Computed values

r²SCAN predicts that Zr3Pt4 (No. 148) has an incompressibility of 188 GPa.
r²SCAN gives Nb4V2Si5 (No. 72) an incompressibility of 204 GPa.
PET-MAD-S 1.6 (machine-learned potential) gives In4PAs3 (No. 31) an incompressibility of 58 GPa.
PET-OMat-S (machine-learned potential) gives Sc8In (No. 139) an incompressibility of 55 GPa.
MACE-MPA-0 (machine-learned potential) gives SnSi4CGe4 (No. 119) an incompressibility of 75 GPa.
r²SCAN predicts that Ba2ScO4 (No. 139) has an incompressibility of 96 GPa.
r2SCAN+U gives LaCr(PO4)2 (No. 147) an incompressibility of 72 GPa.
r²SCAN predicts that Ti3Ru2Zn (No. 123) has an incompressibility of 186 GPa.
r²SCAN gives Ru2HfSi (Fm-3m) an incompressibility of 247 GPa.
r²SCAN gives NiPdAl2 (No. 123) an incompressibility of 174 GPa.
SevenNet-l3i5 (machine-learned potential) predicts that MgNb2Pt9 (No. 123) has an incompressibility of 208 GPa.
r²SCAN gives Pd4Ag3Hg (No. 63) an incompressibility of 138 GPa.
r2SCAN+rVV10 gives HgZn2In4Se9 (C2) an incompressibility of 39 GPa.
r²SCAN gives Sc6ZrTe9 (No. 162) an incompressibility of 50 GPa.
r²SCAN predicts that LaFe2AsN (No. 63) has an incompressibility of 123 GPa.
r²SCAN gives K3TbCl6 (P21/c) an incompressibility of 17 GPa.
SCAN, Reuss's bound, as under hydrostatic pressure gives smithsonite (zinc carbonate) (No. 167) an incompressibility of 134 GPa. In experiments on it, the bulk modulus is 124 GPa (compression equation of state).
r²SCAN predicts that BaCa2Zn4 (No. 71) has an incompressibility of 32 GPa.
r²SCAN predicts that Sr5In5Si (No. 187) has an incompressibility of 35 GPa.
r²SCAN gives ThSn4 (P4/mmm) an incompressibility of 67 GPa.
SOGGA predicts that Cu3BiS4 (P-43m) has an incompressibility of 82 GPa.
r²SCAN gives LiMn31Si8B12 (Pm) an incompressibility of 145 GPa.
r2SCAN+rVV10 predicts that stannite CuZn2InSe4 has an incompressibility of 66 GPa.
r²SCAN predicts that TlLa2NbMo2O12 (No. 2) has an incompressibility of 58 GPa.